First-principles data

With DFT (LDA), we obtain for the Ta-Co-Ni-Ga compound TaCoNiGa (F-43m, cubic) a calculated E_g of 0.00 eV.
With r²SCAN+rVV10, we obtain for Ba2Ca2Sb2F (I4/mmm) a calculated E_g of 0.00 eV.
With hybrid DFT (HSE06), we obtain for calcium titanium oxide (Ca4Ti3O10) (I4/mmm, tetragonal) a calculated E_g of 3.37 eV.
Calculations on AgScP2O7 (P21/c) with hybrid DFT (HSE06) yield a calculated E_g of 5.30 eV.
With hybrid DFT (HSE06), we obtain for tungsten mononitride (Cm, monoclinic) a calculated E_g of 0.00 eV.
Calculations on LiBaB9O15 (R-3c) (on the r2SCAN structure) with r²SCANh yield a calculated E_g of 7.10 eV.
With DFT (LDA), we obtain for La3TiO4Cl5 (Pnma, orthorhombic) (-3% (100) biaxial strain) a calculated E_g of 3.50 eV.
With vdW-DF3-opt1, we obtain for a (110) slab of Ta-Mo compound TaMo2 (P4/mmm, tetragonal) (film thickness 9.0 Å) a calculated E_g of 0.00 eV.
Calculations on ordered Cs0.5Na0.5Sn0.25Si2.75As2.5P0.5 (Pm, monoclinic) with G0W0 with spin-orbit coupling yield a calculated E_g of 2.31 eV.
With PBEsol+DMFT, we obtain for a (11-20) slab of Co-Pd-Ni compound CoPdNi3 (R3m, rhombohedral) (film thickness 5.1 Å) a calculated E_g of 0.00 eV.
With an optimally tuned hybrid, we obtain for Al2N3H3 (Cmc21, orthorhombic) a calculated E_g of 6.07 eV.
With DD-RSH-CAM with spin-orbit coupling, we obtain for YSc2Ge6SbTe12 (C2/m, monoclinic) a calculated E_g of 0.98 eV.
With HISS, we obtain for InAl3N2As2 (P3m1) (at 10 GPa) a calculated E_g of 0.00 eV.
Calculations on strontium calcium oxide (SrCa5O6) (C2/m, monoclinic) with evGW0 yield a calculated E_g of 6.65 eV.
With hybrid DFT (HSE06), we obtain for C7H6F2 (P21/c, monoclinic) a calculated E_g of 5.31 eV.
With hybrid DFT (HSE06), we obtain for CsNiRhCl6 (P-31m) (+3% shear strain between [11-20] and [1-100]) a calculated E_g of 0.00 eV.
Calculations on (CH4)(S8) (Imm2) with hybrid DFT (HSE06) yield a calculated E_g of 3.72 eV.
Calculations on Sn2Sb2STe4 (P-3m1, trigonal) with DFT (LDA) (remark: doubtful: the gap is so narrow that the bands may be crossed or inverted) yield a calculated E_g of 0.05 eV.
With hybrid DFT (HSE06), we obtain for sodium calcium fluoride (NaCaF4) (C2/m, monoclinic) a calculated E_g of 2.59 eV.
With hybrid DFT (HSE06), we obtain for cesium rubidium neptunium fluoride (Cs2RbNpF8) (I-4m2, tetragonal) a calculated E_g of 3.37 eV.
With rVV10, we obtain for hydrogen (P63/mmc, hexagonal) (under 1 GPa) (remark: doubtful: two programs disagree under rVV10) a calculated E_g of 7.34 eV. Measurements on H2 (solid, P63/mmc) at ambient pressure find a band gap of 15.0 eV (solid molecular hydrogen).
With hybrid DFT (HSE06), we obtain for AuNb8Se20 (C2/m) a calculated E_g of 0.00 eV.
Calculations on C16H16N2 (P21/c, monoclinic) with hybrid DFT (HSE06) yield a calculated E_g of 3.16 eV.
Calculations on the Ag-Au-In compound Ag5Au6In (Immm, orthorhombic) with hybrid DFT (HSE06) yield a calculated E_g of 0.00 eV.
With hybrid DFT (HSE06), we obtain for UCm4O10 (I4/m, tetragonal) a calculated E_g of 0.00 eV.
With SCAN, we obtain for AgTlO2 (R-3m) a calculated E_g of 0.00 eV.
Calculations on orthorhombic chromium vanadate with hybrid DFT (HSE06) yield a calculated E_g of 3.74 eV. Measurements on it find an optical gap of 2.62 eV (from a Tauc plot for direct transitions, at room temperature, by optical absorption, on a pressed polycrystalline pellet).
With r²SCAN+U, we obtain for Li4ScUO6 (C2) a calculated E_g of 2.68 eV.
Calculations on lithium barium gallium oxide (LiBa2GaO4) (P21/m, monoclinic) with hybrid DFT (HSE06) yield a calculated E_g of 5.17 eV.
Calculations on C7H16N2O4S (P-1, triclinic) with hybrid DFT (HSE06) yield a calculated E_g of 6.03 eV.
With hybrid DFT (HSE06), we obtain for the Mg-Ru-Sn compound MgRu4Sn3 (I4/mmm, tetragonal) a calculated E_g of 0.00 eV.
With hybrid DFT (HSE06), we obtain for NpIBr3 (Pmma, orthorhombic) a calculated E_g of 1.70 eV.